Simulation summary

## tungsten diboride (WB2) [R-3m]
PET-OMAD-S (machine-learned potential) results
minimum optical phonon frequency ω_min at the Γ point (imaginary modes negative): 388.4 cm^-1
mean coefficient of linear thermal expansion at T = 300 K: 4.837 ppm/K
CTE perpendicular to c at 300 K: 5.425 ppm/K
CTE ∥ c at 300 K: 3.663 ppm/K
thermodynamic Grüneisen parameter γth at 300 K: 1.477
CP(T = 300 K): 49.29 J/(mol K)
measured: WB2 (P63/mmc): linear thermal expansion coefficient 4.2 10⁻⁶/K (along c, 300 K, high-temperature X-ray powder diffraction), linear thermal expansion coefficient 3.6 10⁻⁶/K (in the basal plane, 300 K, high-temperature X-ray powder diffraction)